First-principles data

sodium silver sulfide (NaAgS) [#70]; r²SCAN; total magnetic moment per atom 0.0 Bohr magnetons per atom
barium palladium chloride (BaPdCl4) [#140]; r2SCAN+rVV10; crystallographic density Dx 3.86 g cm⁻³; decomposition energy ΔEd (compound minus competing phases) 48 meV atom⁻¹; cohesive energy 3.81 eV per atom
Ba10V6O25 [P-6]; r²SCAN; total magnetic moment per atom 0.0 Bohr magnetons per atom
manganese arsenide (Mn3As2) [#137]; r2SCAN+rVV10; me* 2.24 m_0
iron nitride (Fe8N7) [#160]; r²SCAN; total magnetic moment per atom 0.0 Bohr magnetons per atom
zirconium tungsten nitride (ZrWN) [#129]; GGA-PBE; ΔHf -0.2 eV per atom
rocksalt zirconium carbide; GGA-PBEsol; e-ph coupling constant 0.172; average distance an electron travels between collisions at room temperature 22.16 nm
Zn3SeS2 [#160]; r²SCAN; crystallographic density Dx 4.56 g cm⁻³; decomposition energy ΔEd (compound minus competing phases) 13 meV atom⁻¹; cohesive energy 3.07 eV per atom
SbB3O6 [#5]; HSE; theoretical smallest valence-to-conduction band separation at the same k-point 5.85 eV
zincblende magnesium telluride; WC; me* 0.17 m_0
hafnium titanium carbide (HfTi2C) [#65]; PET-OMat, quasi-harmonic to first order (on a structure that the potential relaxed and DFT didn't); MLIP-predicted CLTE at room temperature, averaged over the three axes -1.8 ppm/K; linear thermal expansivity α averaged over 300–1000 K with a machine-learned force field -1.3 ppm/K; mean Grüneisen constant at room temperature using a machine-learned force field -0.30; MLIP-predicted coefficient of thermal expansion αa at room temperature 5.8 ppm/K; αb (300 K, MLIP) -7.8 ppm/K; αc (300 K, MLIP) -3.2 ppm/K
Si3(NH3)NH4Br7 [#1]; r2SCAN+D4; theoretical Eg 3.7 eV
CdCl2 [R-3m], +2.4% biaxial strain in the (0001) plane, other dimensions held; r2SCAN+rVV10; theoretical lowest direct band-gap energy E_dir 4.011 eV; vs expt.: unstrained CdCl2 (R-3m): band gap = 6.4 eV (single crystal, near-normal-incidence reflectance)
intermetallic CoNiAl2 [#123]; r²SCAN; total magnetic moment per atom 0.3 Bohr magnetons per atom
Ra2SI2 [#164]; HSE; theoretical smallest valence-to-conduction band separation at the same k-point 4.11 eV
Na2CdO2 [P21/c]; r²SCAN; ΔHf -1.3 eV per atom